Computed values

S8SnTi2Zr (space group No. 10), +1.5% biaxial strain in the (001) plane
functional: rVV10
volume per atom: 22.0 Å3/atom

CoCrMg30O32 (space group No. 123)
functional: r2SCAN+U
volume per atom: 9.3 Å3/atom

AgCa2F8La (space group No. 139)
functional: PBE0
volume per atom: 14.9 Å3/atom

BaAuCdGe2 (space group I-4m2)
functional: SCAN+rVV10
volume per atom: 22.9 Å3/atom

Y3Sb2Te (space group P-3m1)
functional: PBEsol
volume per atom: 28.5 Å3/atom

ordered Cs0.5K0.5SbS0.5TeSe0.5 (space group No. 1)
functional: PET-MAD-S 1.6 (machine-learned potential)
volume per atom: 40.1 Å3/atom

YRh2B2C (space group I4/mmm)
functional: r2SCAN
volume per atom: 12.2 Å3/atom

B2Co8NiSi4 (space group No. 121)
functional: r2SCAN
volume per atom: 10.0 Å3/atom

In3Se2S (space group P3m1), at 3 GPa
functional: r2SCAN+D3(BJ)
volume per atom: 26.2 Å3/atom

ordered PbSe0.5S0.25Te0.25 (space group No. 8)
functional: HSE06
volume per atom: 29.9 Å3/atom

BeCu3Te4 (space group No. 121)
functional: r2SCAN+rVV10
volume per atom: 23.9 Å3/atom

NbPt3 (space group No. 123)
functional: r2SCAN
volume per atom: 15.8 Å3/atom
lab value: NbPt3 (P21/m): volume 15.35 Å³/atom (diffraction)

AtH2Na3 (space group No. 139), +1% biaxial strain in the (001) plane
functional: PBEsol
volume per atom: 21.0 Å3/atom

CoSc2 (space group No. 140)
functional: PET-OMat-S (machine-learned potential)
volume per atom: 18.7 Å3/atom
lab value: volume 19.04 Å³/atom (diffraction)

Pb5Se6Sn (space group No. 123)
functional: LDA
volume per atom: 26.8 Å3/atom

Al4Ca2Ga3Pd (space group No. 115)
functional: r2SCAN
volume per atom: 19.4 Å3/atom

NpZrN2Te (space group P21/m)
functional: r2SCAN
volume per atom: 19.7 Å3/atom

FH6NSi (space group No. 160)
functional: rev-vdW-DF2
volume per atom: 10.2 Å3/atom

IO7Sb5 (space group No. 34)
functional: HSE06
volume per atom: 20.8 Å3/atom
lab value: IO7Sb5 (P21/c): volume 19.20 Å³/atom (diffraction)

orthorhombic Bi2Se3 (space group No. 62), -1.5% uniaxial strain along [010]
functional: PET-OMat-S (machine-learned potential)
volume per atom: 30.2 Å3/atom
lab value: unstrained Bi2Se3 (Pnma): volume 28.11 Å³/atom (diffraction)

AuCl2HRb4 (space group No. 10)
functional: r2SCAN+D3(BJ)-ATM
volume per atom: 35.4 Å3/atom

PtCd15 (space group P-6m2)
functional: PET-OMAD-S (machine-learned potential)
volume per atom: 19.7 Å3/atom

Cr2GdGe2 (space group No. 139)
functional: PBEsol
volume per atom: 16.9 Å3/atom

Al2AsInP2 (space group No. 119), -1.2% uniaxial strain along [110]
functional: r2SCAN
volume per atom: 22.8 Å3/atom